Computed values

Within DFT-r2SCAN, CuBaSeF (100) in #129 (CuBaSeF termination above CuBaSeF, from the bulk band edges) is found to have a surface ionization potential (IP) of 3.19 eV. Measurements on CuBaSeF (P4/nmm) find a surface ionisation energy of 5.17 eV (film, XPS/UPS).

wurtzite-derived CdGeN2 (010) (N termination above CdGe, from the bulk band edges) was studied in DFT-HSE06, where its surface ionization potential (IP) equals 6.59 eV.